Y$_{3}$ScO$_{6}$ (space group R$\bar{3}$, #148); r2SCAN+U; formation energy from the elements: -3.96 eV/atom
HfIr$_{2}$Cu (space group Fm$\bar{3}$m, #225); r2SCAN; magnetization M: 0.00 μ_B/atom
KCrSn2O6 (space group Pm); r2SCAN+U; calculated lowest direct bandgap: 1.91 eV
c-boron nitride, uniaxial strain ε = +2.4% along [001]; non-SCC DFTB (tight binding); strain energy: 6.925 meV/atom; axial stress under uniaxial loading (tensile positive): 14.44 GPa
LiBGeO$_{4}$ (space group I$\bar{4}$, #82), (001)-plane biaxial strain: +1.6%; PET-OMat-S (machine-learned potential); average volume per atom: 10.5 Å³/atom; vs observed: unstrained LiBGeO4 (I-4): volume = 9.99 Å³/atom (diffraction)
Pt3Ga4Ge2 (space group I4/mmm); r2SCAN; solar-weighted absorptance of a planar surface: 29 %; −Re(ε)/Im(ε) at a wavelength of 800 nm: 0.92; reflectance R at λ = 800 nm: 74 %; daylight transmittance at a film thickness of 10 nm: 34 %; polarization-dependent reflectance difference (800 nm): 5 points
RuO2 (space group P42/mnm), -0.5% uniaxial strain along [001]; PBEsol; average volume per atom: 10.3 Å³/atom; vs observed: unstrained RuO2 (P42/mnm): volume = 10.46 Å³/atom (diffraction)
Cs$_{3}$Tl$_{3}$Bi$_{2}$ (space group Cmcm, #63); PBE; average volume per atom: 51.7 Å³/atom
LaBi$_{3}$S$_{6}$ (space group P2$_{1}$/m, #11); r2SCAN+rVV10; low-frequency dielectric constant: 35.0
Si$_{3}$H$_{2}$Se (space group C2/m, #12); r2SCAN+rVV10; magnetization M: 0.00 μ_B/atom
La$_{2}$Al$_{2}$Si (space group Cmcm, #63); r2SCAN; G-modulus: 47 GPa; tensile modulus: 114 GPa
hcp scandium (space group P6$_{3}$/mmc, #194); PBEsol; electronic DOS in a window of about ±0.2 eV centered on the Fermi energy: 1.917 states/eV per atom; average electron speed at the Fermi level: 2.452 10⁵ m/s; Hill-averaged shear modulus G$_{H}$: 34.38 GPa; Hill-averaged Young's modulus: 86.01 GPa; elastic stiffness coefficient c$_{11}$: 106.9 GPa; elastic stiffness coefficient c$_{12}$: 39.09 GPa; vs observed: shear modulus = 29 GPa (polycrystal, 296 K), Young's modulus = 75.2 GPa (298 K), C11 = 99.3 GPa (α, hcp, 300 K), C12 = 39.7 GPa (single crystal)
Cs$_{2}$Ni$_{3}$S$_{4}$ (space group P6$_{3}$/mmc, #194); r2SCAN+rVV10; calculated energy gap: 1.12 eV
LiMgAs (space group F$\bar{4}$3m, #216), under 5 GPa pressure; PBEsol; CBM effective mass: 0.29 m_0
RbDyO$_{2}$ (space group R$\bar{3}$m, #166); PBEsol, Reuss's bound at 300 K; Reuss-averaged bulk modulus at 300 K (PBEsol): 82 GPa
TlAlSi$_{3}$P$_{4}$ (space group Cm, #8); HSE06; calculated energy gap: 1.05 eV